Calculated properties

- YCu [Cmcm]: DFT-r2SCAN DOS within ~0.2 eV of EF 0.780 states/eV per atom, average Fermi velocity 3.426 10⁵ m/s, Voigt–Reuss–Hill shear modulus 15.45 GPa, VRH Young's modulus 43.19 GPa, isotropic Poisson ratio (VRH) 0.398, isotropic aggregate VP 3.932 km/s; vs measured: YCu (Pm-3m): Poisson's ratio 0.3 (from measured elastic constants)
- Sc4Ag4AlIn3 [Imm2]: PET-OMat-S (machine-learned potential) V/N 20.7 Å³/atom
- La2Mg4IrAu [Amm2]: DFT-r2SCAN La-5d N(EF) per eV per La atom 0.96, La-4f N(EF) per eV per La atom 0.11, Ir-5d N(EF) per eV per Ir atom 0.32, Au-5d N(EF) per eV per Au atom 0.041
- Hf2NiSn [P21/m]: DFT-r2SCAN Hf-5d N(EF) per eV per Hf atom 0.79, Ni-3d N(EF) per eV per Ni atom 0.44, Sn-5s N(EF) per eV per Sn atom 0.013, Sn-5p N(EF) per eV per Sn atom 0.20
- MnTaO4 [P-1]: r2SCAN+U stiffness matrix element C24 -30.1 GPa, stiffness matrix element C25 -17.0 GPa, stiffness matrix element C26 -53.2 GPa, stiffness matrix element C34 -10.4 GPa, stiffness matrix element C35 -33.2 GPa, stiffness matrix element C36 -26.4 GPa
- Cu3Se2 [P-421m]: DFT-r2SCAN V/N 17.3 Å³/atom; vs measured: volume 17.54 Å³/atom (diffraction)
- SrTi(PO4)2 [C2/m]: DFT-HSE06 theoretical minimum direct band gap 4.35 eV, theoretical fundamental gap including spin–orbit effects 4.35 eV; vs measured: SrTi(PO4)2 (phase not stated): optical gap 3.6 eV (UV absorption edge, UV-Vis absorption)
- Ni3Sn4 (100) grown on InPO4 (001): r2SCAN+rVV10 shortest distance across the interface 1.87 Å
- Ca3NF3 [Pm-3m]: DFT-r2SCAN static dielectric constant κ 10.6
- Al2GeO4F2 [Pnma], Al-on-Ge antisite defect (AlGe): DFT-HSE06 (remark: further charges may be stable) trap level Et − Ev (0/-) 1.23 eV, trap depth Ec − Et (0/-) 5.23 eV
- KNaTe [Pnma], Na vacancy, in the growth that favours it most: r2SCAN+rVV10 with HSE06 band edges (remark: further charges may be stable) formation energy at the VBM for charge state 0 0.86 eV, formation energy at the VBM for charge state -1 1.59 eV
- Y8Sn3AsTe4 [R-3m]: r2SCAN+rVV10 normalized first moment of the occupied Te 5p projected density of states about EF -3.97 eV
- HoHO [F-43m]: DFT-r2SCAN (remark: 4f levels left out) hull distance 0.0 meV atom⁻¹, calculated density 8.44 g/cc
- In0.74W0.18Zn0.08O1.73 glass: r2SCAN+rVV10 (remark: a learned potential made the glass; this method failed its lab check; its conductivities tend to be low) thermal conductivity (Allen-Feldman, 600 K) 0.803 W/m-K
- Mn2Zn5Ga [Pbam]: DFT-r2SCAN theoretical band gap 0.00 eV
- chalcopyrite MgGeAs2, Mg-on-Ge antisite defect (MgGe): DFT-HSE06 (remark: further charges may be stable) trap level Et − Ev (-/2-) 0.45 eV, trap depth Ec − Et (-/2-) 1.08 eV
- SrCo2Si2 [Fddd]: DFT-r2SCAN V/N 17.0 Å³/atom
- RbInTe2 [I4/mcm]: r2SCAN and r2SCAN+rVV10 max. polar LO freq. 178 cm^-1
- La2GeSe [C2/c]: r2SCAN+rVV10 mean atoms-in-molecules (AIM) charge on La 1.59 e, mean atoms-in-molecules (AIM) charge on Ge -1.80 e, mean atoms-in-molecules (AIM) charge on Se -1.38 e
- orthorhombic CuGeO3 [Pmma], -0.5% biaxial strain in the (001) plane: HSE06+D3(BJ) (remark: not the ground state) lowest zone-center optical phonon frequency (negative if imaginary) 56.31 cm^-1
- ThGeO4 [I41/amd]: r2SCAN with spin–orbit coupling valence-band spin splitting 0.00 meV, valence-band spin-splitting coefficient α 0.00 eV Å, SOC-induced conduction-band spin splitting 0.00 meV, conduction-band spin-splitting constant α 0.00 eV Å
- Na2HPO3·5H2O [Pmn21]: r2SCAN+rVV10 in-plane electron effective mass 0.86 m_e, electron density-of-states effective mass 0.81 m_e, effective DOS Nc (T = 300 K) 1.8e+19 cm⁻³, splitting between the lowest and second-lowest conduction bands 0.73 eV, hole mass 36 m_e, in-plane mh* 43 m_e
- Y2Zn2GeSi [Pmmn]: DFT-r2SCAN volume-normalised absorption cross-section of a small spherical particle in water over 400–700 nm 14 μm²/μm³, volume-normalised absorption cross-section of a small spherical particle in water over 700–1350 nm 6.7 μm²/μm³
- UHf3C4 [R-3m]: DFT-r2SCAN shear modulus 152 GPa, Young modulus 373 GPa